Calculated properties

According to r2SCAN meta-GGA, monoclinic Bi₂MgAlO₆ in P2₁/c has an electrons per atom (filled shells, Bi 6s) of 1.7, a band centre from the Fermi level (filled shells, Bi 6s) of -8.52 eV, an electrons per atom (filled shells, Bi 6p) of 1.3, a band centre from the Fermi level (filled shells, Bi 6p) of -4.22 eV, an electrons per atom (filled shells, Al 3p) of 0.6 and a band centre from the Fermi level (filled shells, Al 3p) of -4.47 eV.
Experimentally, Fe5Si3 (P63/mcm) has a volume of 11.58 Å³/atom (diffraction). According to r2SCAN meta-GGA, hexagonal Fe₅Si₃ in P6₃/mcm has a volume of 11.4 Å³ per atom.